DFT results

When Na2TlIrCl8 (P2/m) is calculated with r2SCAN+rVV10, the energy above hull is 58 meV/atom, the cohesive energy is 3.15 eV/atom, the density is 4.17 g/cm³ and the formation energy with spin-orbit coupling is -1.254 eV/atom.
When calcium tetraborate (CaB4O7) (Pmn21) is calculated with r2SCAN, the rms displacement at 298 K (Ca, a) is 0.091 Å, the rms displacement at 298 K (Ca, b) is 0.104 Å, the rms displacement at 298 K (Ca, c) is 0.085 Å, the rms displacement at 298 K (B, a) is 0.058 Å, the rms displacement at 298 K (B, b) is 0.059 Å and the rms displacement at 298 K (B, c) is 0.058 Å.
We ran r2SCAN on Mg2BiN (R-3m) and found that its bulk modulus is 76 GPa.
We ran PET-OMat-S (machine-learned potential) on K2AgBr7 (I4/mmm) and found that its lowest optical phonon at the zone centre (negative if imaginary) is -32.41 cm⁻¹.
When the O 1s core level of GdVO4 (I41/amd) (reference: IrO2, in space group 136) is calculated with r2SCAN, the binding energy from the valence band top is 527.72 eV, the binding energy shift is -2.28 eV, the initial state part of the shift is -3.57 eV and the screening part of the shift is 1.30 eV.
When Ga5Al3Sb4As4 (Amm2) (+3% uniaxial strain along [100], other dimensions held) is calculated with PET-OMat-S (machine-learned potential), the energy relative to the unstrained cell is 7.375 meV/atom and the uniaxial stress, positive in tension is 2.843 GPa.
We ran r2SCAN on Sr3Pd2Al4 (C2/m) and found that its mean Bader basin volume (Sr) is 21.2 Å³, its mean Bader basin volume (Pd) is 37.2 Å³ and its mean Bader basin volume (Al) is 23.0 Å³.
We ran PBEsol on Sr2CuO2Cl2 (I4/mmm) and found that its volume is 17.2 Å³ per atom. In experiments on Sr2CuO2Cl2 (I4/mmm), the volume is 17.63 Å³/atom (diffraction).
When an Al0.25Ga0.75As/GaAs0.8125P0.1875 heterostructure on a (001) GaAs substrate is calculated with HSE06+SOC, the electron barrier from the first layer into the second is -0.0757 eV, the hole barrier from the first layer into the second is -0.0884 eV, the calculated first layer's gap is 1.62 eV and the calculated second layer's gap is 1.46 eV.
When bismuth zinc titanate (Bi2ZnTiO6) (C2/m) is calculated with r2SCAN+D4, the density is 6.58 g/cm³.
We ran HSEsol on Ag2CoSnS4 (I-4) (+1% biaxial strain in the (001) plane) and found that its calculated band gap is 1.78 eV.
We ran r2SCAN on KRh2O4 (Pm) and found that its plasma frequency is 1.52 eV, its rms Fermi velocity is 1.80 ×10⁵ m/s, its resistivity times mean free path is 41.9 ×10⁻¹⁶ Ω m², its lowest plasma frequency is 0.16 eV, its highest plasma frequency is 2.15 eV and its resistivity times mean free path along best axis is 21.7 ×10⁻¹⁶ Ω m².
We ran HSE06+SOC on electrons in Ca6SnO8 (Fm-3m) and found that its Seebeck coefficient at 600 K (doping 1e+18 per cm³) is -469 μV/K, its Seebeck coefficient at 600 K (doping 1e+19 per cm³) is -274 μV/K and its Seebeck coefficient at 600 K (doping 1e+20 per cm³) is -107 μV/K.
We ran r2SCAN on CaIn(BO3)2 (R-3) and found that its mean spins with what they induce (O) is 0.17 μB.
We ran r2SCAN on Ta4Co3Au2 (I4/mmm) and found that its lead of the lowest order, collinear or not, over parallel spins is 0.0 meV per magnetic atom.
We ran r2SCAN+rVV10 on ordered Hg0.5Cd0.5S (Pnma) and found that its distance to the next valence band is 0.06 eV.
When In3Al2B2N7 (I4mm) is calculated with PBEsol, the volume is 10.2 Å³ per atom.
We ran PBEsol on Li2CaBr4 (C2/m) and found that its hole mass (harmonic mean over directions) is 1.020 m_e, its shear modulus (Hill average) is 6.14 GPa, its Young's modulus (Hill average) is 15.80 GPa, its Poisson's ratio (Hill average) is 0.286 and its longitudinal speed of sound in a polycrystal is 2.536 km/s.
When LiSr2ReN4 (P21/m) is calculated with r2SCAN, the volume is 14.9 Å³ per atom.
When LaZnAl (Imm2) is calculated with r2SCAN, the shear modulus is 42.2 GPa, the Young's modulus is 101 GPa, the Poisson ratio is 0.20, the density is 5.57 g/cm³, the hydrostatic bulk modulus is 55.6 GPa and the universal anisotropy index is 0.47.
When the monoclinic ZnAs2(100)/cubic ZnSe(100) heterojunction is calculated with r2SCAN+rVV10 with HSE06 band edges, the valence offset (film less substrate) is 0.54 eV and the conduction offset (film less substrate) is -0.92 eV.
We ran mTASK on the (11-20) surface of AlGeO3 (P-31m) (9.7 Å film) and found that its surface electron affinity is 3.95 eV.
We ran r2SCAN+rVV10 with HSE06 band edges on Tl on Li's site in Li3TlTiS4 (P-43m) (in the growth that favours it most) (remark: further charges may be stable) and found that its formation energy with Fermi level at valence band top (charge 0) is 0.31 eV.
We ran PBEsol on the (100) surface of GaAl2PSb2 (Imm2) (6.3 Å film) and found that its surface electron affinity is 5.01 eV.